| Formula | Symmetry | Case | Theory | Result | measured |
|---|---|---|---|---|---|
| Heusler LuPd2Pb | Fm-3m | - | DFT (LDA) | DOS within ~0.2 eV of E_F 0.439 states/eV per atom; average v_F 6.152 10⁵ m/s | - |
| ordered Sn₀.₁₂₅Si₀.₈₇₅ | P3m1 | - | DFT (r2SCAN) | DOS within ~0.2 eV of E_F 0.074 states/eV per atom | - |
| LiMgAgSn | F4̄3m | - | DFT (LDA) | DOS within ~0.2 eV of E_F 0.175 states/eV per atom; average v_F 8.858 10⁵ m/s; G_VRH 20.94 GPa; Hill-averaged Young's modulus 56.81 GPa; elastic stiffness constant C11 71.97 GPa; elastic stiffness constant C12 62.98 GPa | - |
| Pt₂CuAl | I4̄m2 | - | DFT (LDA) | DOS within ~0.2 eV of E_F 0.361 states/eV per atom | - |
| Al (aluminum) | - | uniaxial ε_[001] = +2%, ε_⊥ = 0 | DFT-PBEsol | DOS within ~0.2 eV of E_F 0.411 states/eV per atom; average v_F 14.41 10⁵ m/s; directionally averaged bare plasma frequency 12.43 eV; bare in-plane plasma frequency ω_p,ab 12.35 eV; c-axis unscreened plasma energy 12.61 eV; ρ × λ (directional average) 5.051 10⁻¹⁶ Ω m² | unstrained Al (Fm-3m): plasma energy = 12.5 eV (Drude fit to optical data), plasma energy = 15.1 eV (Drude plasma energy), plasma energy = 14.98 eV, product of resistivity and mean free path = 7.6 10⁻¹⁶ Ω m² (single crystal, by Fuchs' model, residual resistivity against thickness) |
| SnCuPF | P4/mmm | - | LDA+U | DOS within ~0.2 eV of E_F 0.124 states/eV per atom | - |
| MnS₂ (manganese disulfide) | - | sheet, bilayer, 180° twist, S on top of Mn | PBE+D3(BJ) | DOS within ~0.2 eV of E_F 0.355 states/eV per atom; degree of spin polarisation around E_F -14.11 %; largest local spin magnetic moment μ_spin 2.665 Bohr magnetons; bilayer E_bind per unit area 0.352 J m-2 | - |
| YInCl₂ | - | sheet, bilayer, 180° twist, Cl on top of In | LDA (VWN) | DOS within ~0.2 eV of E_F 0.997 states/eV per atom | - |
| LaPd₂ | P6/mmm | - | DFT (r2SCAN) | DOS within ~0.2 eV of E_F 0.546 states/eV per atom; average v_F 4.619 10⁵ m/s; directionally averaged bare plasma frequency 4.037 eV; bare in-plane plasma frequency ω_p,ab 4.316 eV; c-axis unscreened plasma energy 3.412 eV; ρ × λ (directional average) 16.52 10⁻¹⁶ Ω m² | - |
| beta-tin | I4₁/amd | under 4 GPa | PW91 | DOS within ~0.2 eV of E_F 0.465 states/eV per atom; average v_F 13.01 10⁵ m/s; directionally averaged bare plasma frequency 9.217 eV; bare in-plane plasma frequency ω_p,ab 9.510 eV; c-axis unscreened plasma energy 8.603 eV; ρ × λ (directional average) 8.293 10⁻¹⁶ Ω m² | - |
| CaPd₂Ge₂ | I4/mmm | - | SCAN | DOS within ~0.2 eV of E_F 0.486 states/eV per atom | - |
| LaCu2 | P6/mmm | on the lattice of LaGa2 | DFT (LDA) | DOS within ~0.2 eV of E_F 0.702 states/eV per atom; average v_F 4.575 10⁵ m/s; G_VRH 6.46 GPa; Hill-averaged Young's modulus 18.43 GPa; elastic stiffness constant C11 66.38 GPa; elastic stiffness constant C12 59.73 GPa | - |
| C15 Laves phase BaPd₂ | - | - | rev-vdW-DF2 | DOS within ~0.2 eV of E_F 0.337 states/eV per atom | - |
| VSnS₄ | C2/m | sheet, number of layers: 1 | DFT-PBEsol | DOS within ~0.2 eV of E_F 0.439 states/eV per atom; degree of spin polarisation around E_F 64.77 %; largest local spin magnetic moment μ_spin 0.762 Bohr magnetons | - |
| Pt₂Si (diplatinum silicide) | I4/mmm | - | DFT-PBEsol | DOS within ~0.2 eV of E_F 0.249 states/eV per atom; average v_F 10.55 10⁵ m/s; directionally averaged bare plasma frequency 7.220 eV; bare in-plane plasma frequency ω_p,ab 6.023 eV; c-axis unscreened plasma energy 9.154 eV; ρ × λ (directional average) 10.92 10⁻¹⁶ Ω m² | - |
| Zr₂CN | R3̄m | - | DFT-PBE | DOS within ~0.2 eV of E_F 0.254 states/eV per atom; average v_F 8.251 10⁵ m/s | - |